At the r2SCAN+rVV10 level, AuIn4S3 (space group Pmmn) shows an energy above the convex hull of 122 meV atom⁻¹, an E_coh per atom of 3.43 eV atom⁻¹, a DOS(E_F) of 0.22 per eV per atom, a γ_bare of 4.08 mJ/(mol K²), a density of 6.44 g/cc and a ΔE_f with SOC of -0.475 eV atom⁻¹.
At the r2SCAN level, MgScZn3 (space group Cmcm) shows an energy above the convex hull of 25 meV atom⁻¹, an E_coh per atom of 2.32 eV atom⁻¹, a DOS(E_F) of 0.47 per eV per atom, a γ_bare of 5.50 mJ/(mol K²) and a density of 5.08 g/cc.
At the r2SCAN level, Sc3SnZn2 (space group Cmmm) shows an energy above the convex hull of 91 meV atom⁻¹, an E_coh per atom of 3.52 eV atom⁻¹, a DOS(E_F) of 0.56 per eV per atom, a γ_bare of 7.86 mJ/(mol K²), a density of 5.37 g/cc and a ΔE_f with SOC of -0.471 eV atom⁻¹.
At the r2SCAN level, Sc2Mg2Ag2AuTl (space group P-4m2) shows an energy above the convex hull of 2 meV atom⁻¹, an E_coh per atom of 3.25 eV atom⁻¹, a DOS(E_F) of 0.48 per eV per atom, a γ_bare of 9.12 mJ/(mol K²), a density of 8.03 g/cc and a ΔE_f with SOC of -0.433 eV atom⁻¹.
According to r2SCAN, Co4Ge2V (space group R-3m) has an energy above the convex hull of 143 meV atom⁻¹, an E_coh per atom of 4.52 eV atom⁻¹, a DOS(E_F) of 0.50 per eV per atom, a γ_bare of 8.19 mJ/(mol K²) and a density of 8.21 g/cc.
As measured, Ag5Pb2O6 (P-31m) has a Sommerfeld coefficient of 3.42 mJ/(mol K²) (below 3.3 K, from the heat capacity, on single crystals). At the r2SCAN level, Ag5Pb2O6 (space group P-31m) shows an energy above the convex hull of 0.0 meV atom⁻¹, an E_coh per atom of 3.42 eV atom⁻¹, a DOS(E_F) of 0.10 per eV per atom, a γ_bare of 2.9 mJ/(mol K²), a density of 8.80 g/cc and a ΔE_f with SOC of -0.529 eV atom⁻¹.
According to r2SCAN, MgSn (space group R-3m) has an energy above the convex hull of 104 meV atom⁻¹, an E_coh per atom of 2.58 eV atom⁻¹, a DOS(E_F) of 0.26 per eV per atom, a γ_bare of 1.24 mJ/(mol K²), a density of 4.95 g/cc and a ΔE_f with SOC of -0.091 eV atom⁻¹.
At the r2SCAN level, F6KRb4 (space group R-3c) shows an energy above the convex hull of 66 meV atom⁻¹, an E_coh per atom of 3.42 eV atom⁻¹, a DOS(E_F) of 1.07 per eV per atom, a γ_bare of 27.8 mJ/(mol K²) and a density of 3.56 g/cc.
According to r2SCAN, AgAl2LaSi (space group Imm2) has an energy above the convex hull of 29 meV atom⁻¹, an E_coh per atom of 4.19 eV atom⁻¹, a DOS(E_F) of 0.27 per eV per atom, a γ_bare of 3.25 mJ/(mol K²) and a density of 5.41 g/cc.
At the r2SCAN level, In2Pd2Zn (space group Immm) shows an energy above the convex hull of 82 meV atom⁻¹, an E_coh per atom of 3.35 eV atom⁻¹, a DOS(E_F) of 0.38 per eV per atom, a γ_bare of 4.50 mJ/(mol K²) and a density of 9.32 g/cc.
At the r2SCAN level, In5RhU (space group P4/mmm) shows an energy above the convex hull of 0.0 meV atom⁻¹, an E_coh per atom of 3.69 eV atom⁻¹, a DOS(E_F) of 0.37 per eV per atom, a γ_bare of 6.16 mJ/(mol K²), a density of 9.39 g/cc and a ΔE_f with SOC of -0.416 eV atom⁻¹.
At the r2SCAN level, Ca2Si3Zn6 (space group P-62m) shows an energy above the convex hull of 6 meV atom⁻¹, an E_coh per atom of 2.78 eV atom⁻¹, a DOS(E_F) of 0.19 per eV per atom, a γ_bare of 5.0 mJ/(mol K²) and a density of 4.68 g/cc.
At the r2SCAN level, Au2CaSc2 (space group P4/mbm) shows an energy above the convex hull of 108 meV atom⁻¹, an E_coh per atom of 4.06 eV atom⁻¹, a DOS(E_F) of 0.83 per eV per atom, a γ_bare of 9.80 mJ/(mol K²), a density of 7.78 g/cc and a ΔE_f with SOC of -0.696 eV atom⁻¹.
According to r2SCAN, SrNi2Zn (space group R-3m) has an energy above the convex hull of 0.0 meV atom⁻¹, an E_coh per atom of 3.31 eV atom⁻¹, a DOS(E_F) of 0.52 per eV per atom, a γ_bare of 4.92 mJ/(mol K²) and a density of 5.83 g/cc.
According to r2SCAN, GaRhZr2 (space group P21/m) has an energy above the convex hull of 66 meV atom⁻¹, an E_coh per atom of 5.65 eV atom⁻¹, a DOS(E_F) of 0.83 per eV per atom, a γ_bare of 7.80 mJ/(mol K²) and a density of 7.78 g/cc.
At the r2SCAN level, Au3CsF12Na4 (space group Im-3) shows an energy above the convex hull of 60 meV atom⁻¹, an E_coh per atom of 3.37 eV atom⁻¹, a DOS(E_F) of 0.76 per eV per atom, a γ_bare of 36.0 mJ/(mol K²), a density of 5.83 g/cc and a ΔE_f with SOC of -2.091 eV atom⁻¹.
According to r2SCAN, BiNb2Ti6 (space group P21/m) has an energy above the convex hull of 43 meV atom⁻¹, an E_coh per atom of 4.85 eV atom⁻¹, a DOS(E_F) of 0.88 per eV per atom, a γ_bare of 18.72 mJ/(mol K²), a density of 6.87 g/cc and a ΔE_f with SOC of -0.025 eV atom⁻¹.
According to r2SCAN+rVV10, PuTe2 (space group P4/nmm) has an energy above the convex hull of 0.0 meV atom⁻¹, an E_coh per atom of 4.14 eV atom⁻¹, a DOS(E_F) of 0.96 per eV per atom, a γ_bare of 6.81 mJ/(mol K²), a density of 9.29 g/cc and a ΔE_f with SOC of -1.195 eV atom⁻¹.
According to r2SCAN, thallium molybdenum purple bronze (Mo6O17Tl) has an energy above the convex hull of 0.0 meV atom⁻¹, an E_coh per atom of 5.57 eV atom⁻¹, a DOS(E_F) of 0.11 per eV per atom, a γ_bare of 6.0 mJ/(mol K²), a density of 4.68 g/cc and a ΔE_f with SOC of -2.052 eV atom⁻¹.
According to r2SCAN, ordered V3Ge0.5Si0.5 (space group Pm-3) has an energy above the convex hull of 0.0 meV atom⁻¹, an E_coh per atom of 5.02 eV atom⁻¹, a DOS(E_F) of 1.13 per eV per atom, a γ_bare of 10.68 mJ/(mol K²) and a density of 6.48 g/cc.
At the r2SCAN level, YbCr2Al20 (space group Fd-3m) shows an energy above the convex hull of 0.0 meV atom⁻¹, an E_coh per atom of 3.66 eV atom⁻¹, a DOS(E_F) of 0.37 per eV per atom, a γ_bare of 20.2 mJ/(mol K²), a density of 3.69 g/cc and a ΔE_f with SOC of -0.144 eV atom⁻¹.
According to r2SCAN, Ge3SrZn (space group I4mm) has an energy above the convex hull of 92 meV atom⁻¹, an E_coh per atom of 3.27 eV atom⁻¹, a DOS(E_F) of 0.31 per eV per atom, a γ_bare of 3.60 mJ/(mol K²) and a density of 5.75 g/cc.
According to r2SCAN, Li4SnTl3 (space group I4/mmm) has an energy above the convex hull of 15 meV atom⁻¹, an E_coh per atom of 2.25 eV atom⁻¹, a DOS(E_F) of 0.26 per eV per atom, a γ_bare of 4.88 mJ/(mol K²), a density of 7.63 g/cc and a ΔE_f with SOC of -0.298 eV atom⁻¹.
According to r2SCAN, MnPtRh2 (space group P4/mmm) has an energy above the convex hull of 34 meV atom⁻¹, an E_coh per atom of 5.29 eV atom⁻¹, a DOS(E_F) of 0.69 per eV per atom, a γ_bare of 6.56 mJ/(mol K²), a density of 13.39 g/cc and a ΔE_f with SOC of -0.344 eV atom⁻¹.